Simulation summary

Formula	Symmetry	System	Theory	Remark	Result	observed
ordered Cu2Sn0.5Ge0.5STe2	Pmm2	1 + 1 superlattice	r2SCAN+SOC	-	average DOS within approximately ±0.4 eV of the Fermi level 0.262 states/eV per atom	-
LuOs3B2	P6/mmm	-	r2SCAN	-	theoretical electronic band gap 0.00 eV	band gap 0 eV (a metal, no gap)
ordered In0.6Al0.4P0.6As0.4	R3m	-	HSE06	-	cell parameter a 4.106 Å; c 50.41 Å; ρ 4.339 g/cm³; mean NN distance 2.483 Å; distance from arsenic to the closest atom in its first coordination shell 2.462 Å; largest As–ligand distance in the first coordination shell 2.625 Å	-
Ta3Pd	Cmmm	(100) slab, 3.4 Å film	mBEEF	-	vacuum work function 4.27 eV	-
NaLi2CeBr6	R3	-	r2SCAN+U	-	energy above the ground-state hull 28 meV atom⁻¹; ρ 3.79 g/cm³	-
K3LiZn2F9	P-3m1	-	r2SCAN	-	magnetic polarization J 0.061 T; spin polarisation at the Fermi level -100 %	-
Mg2Rh4GaGe	P4/mmm	-	r2SCAN	-	number of electrons in occupied 4s states per Ge atom 1.4; DOS-weighted average of E − E_F over occupied Ge 4s states -9.88 eV; number of electrons in occupied 4p states per Ge atom 2.9; DOS-weighted average of E − E_F over occupied Ge 4p states -4.54 eV	-
CaYAg2Ga4	Amm2	-	r2SCAN	-	ρ 6.611 g/cm³; mean NN distance 2.733 Å; cell parameter a 6.635 Å; b-axis lattice constant 4.552 Å; c 10.37 Å; mean radius of the first coordination shell around the silver site 2.931 Å	-
BaAgAuGeSe4	C2	at 300 K	r2SCAN+rVV10	-	median group velocity of heat-carrying phonons along the direction of lowest thermal conductivity 0.82 km/s; median lifetime of phonons carrying heat along the worst-conducting direction 6.2 ps	-
Cu2GeSe3	Cc	-	r2SCAN	-	ρ 5.61 g/cm³; decomposition energy ΔE_d (compound minus competing phases) 12 meV atom⁻¹; cohesive energy E_c 3.50 eV per atom	Cu2GeSe3 (tetragonal): density 5.63 g/cm³ (300 K)
Au2ZrGe	P4/mmm	-	r2SCAN	-	Fermi-level DOS projected onto Au 5d orbitals (per eV per Au atom) 0.11; Fermi-level DOS projected onto Zr 4d orbitals (per eV per Zr atom) 0.63; Fermi-level DOS projected onto Ge 4s orbitals (per eV per Ge atom) 0.012; Fermi-level DOS projected onto Ge 4p orbitals (per eV per Ge atom) 0.14	-
Ca2AgBiS4	Fmm2	-	r2SCAN	-	bulk-to-shear modulus ratio 1.83; speed of longitudinal sound waves 4.40 km/s; sound velocity v_T (shear mode) 2.47 km/s; v_m 2.75 km/s; characteristic Debye temperature Θ 288 K; minimum lattice thermal conductivity 0.64 W/(m K)	-
C16H15BrN2O	P-1	-	r2SCAN+rVV10	-	average Bader charge of C 0.16 e; average Bader charge of H 0.08 e; average Bader charge of O -1.26 e; average Bader charge of N -1.26 e; average Bader charge of Br -0.10 e	-
ramsdellite TiO2	-	holes	HSE06 with spin–orbit coupling	-	peak thermoelectric power factor per relaxation time at room temperature 11 ×10¹⁰ W/(m K² s); peak thermoelectric power factor per relaxation time at 600 K 31 ×10¹⁰ W/(m K² s); peak thermoelectric power factor per relaxation time at 900 K 48 ×10¹⁰ W/(m K² s)	-
Sr3Al2TiO8	P-3m1	-	r2SCAN	-	energy above the ground-state hull 82 meV atom⁻¹; cohesive energy E_c 6.11 eV per atom; ρ 4.49 g/cm³	-
HfPd8Al2	Immm	-	r2SCAN	-	L* 78; CIELAB a* (+ red, − green) 4; b* coordinate in CIELAB colour space -1; CIE 1976 a,b chroma 4	-
HfW2	P6_3/mmc	-	PBEsol	-	average DOS within approximately ±0.4 eV of the Fermi level 0.529 states/eV per atom; Voigt–Reuss–Hill shear modulus 93.93 GPa; VRH-averaged elastic modulus E 248.5 GPa; single-crystal elastic constant C11 378.0 GPa; single-crystal elastic constant C12 165.2 GPa; single-crystal elastic constant C13 161.8 GPa	-
Y6SnAs2Te3	C2/m	-	r2SCAN+rVV10	-	Y–As nearest-neighbor distance 2.86 Å; Y–Sn nearest-neighbor distance 2.98 Å; Y–Te nearest-neighbor distance 3.08 Å	-
Cd16PdTe16	R3m	-	r2SCAN	-	E_f -0.53 eV per atom	-
TiNi2Si2	I4/mmm	-	HSEsol	-	lowest zone-centre optic mode frequency (negative when imaginary) 157.9 cm⁻¹	-
AgF	Pmmn	-	r2SCAN	-	interband contribution to ε_2 at 3 eV 1.8; interband contribution to ε_2 at 5 eV 2.3	-
La3Pt2Ge3	Cmcm	-	r2SCAN	-	E_f -1.15 eV per atom	-
CaMgAg	I4mm	-	SCAN	doubtful	average DOS within approximately ±0.2 eV of the Fermi level 0.470 states/eV per atom	-
double perovskite LiLa2SbO6	-	-	r2SCAN	-	E_f -2.87 eV per atom	-
Mg3AgAl3Ge2	P-62m	-	r2SCAN	-	bulk modulus B 75 GPa	-
Sr5Nb4O15	P-3c1	-	r2SCANh	-	theoretical minimum direct energy gap 4.29 eV; theoretical E_g (with SOC) 4.25 eV; ρ 5.49 g/cm³; decomposition energy ΔE_d (compound minus competing phases) -19 meV atom⁻¹	band gap 4.04 eV (powder, diffuse reflectance onset), optical gap 4.04 eV (at an unstated temperature, from the onset of diffuse reflectance, on a powder); Sr5Nb4O15 (phase not stated): density 5.49 g/cm³ (from XRD lattice parameters)
CuCdGe2As4	I-4	+2.4% biaxial strain in the (001) plane	MS1	doubtful: the average over energy may be far from the value at the Fermi level itself, and can even change the other way	average DOS within approximately ±0.2 eV of the Fermi level 0.471 states/eV per atom	-
Zr4Mo3	P6/mmm	-	r2SCAN	-	L* 84; CIELAB a* (+ red, − green) 2; b* coordinate in CIELAB colour space 1; CIE 1976 a,b chroma 2	-
Na(H3PO4)(HSO4)	P21	-	r2SCAN+rVV10	-	number of electrons in occupied 1s states per H atom 0.4; centre of gravity of the occupied H 1s states with respect to the top of the valence band -7.73 eV; number of electrons in occupied 3p states per P atom 1.1; centre of gravity of the occupied P 3p states with respect to the top of the valence band -5.65 eV; number of electrons in occupied 3p states per S atom 1.3; centre of gravity of the occupied S 3p states with respect to the top of the valence band -5.95 eV	-
Rb2NpO4	I4/mmm	237Np Mössbauer spectrum	r2SCAN	-	Np IS vs. NpAl2 -59 mm/s	-
ScZrP2	R-3m	-	r2SCAN	-	average DOS within approximately ±0.2 eV of the Fermi level 0.369 states/eV per atom; mean Fermi speed 6.529 10⁵ m/s	-
YInO3/YGaO3 on SrTiO3(001)	-	-	a dielectric-dependent hybrid with spin–orbit coupling	this method failed a lab check: barrier for electrons	band offset CBM(second layer) − CBM(first layer) 0.648 eV	-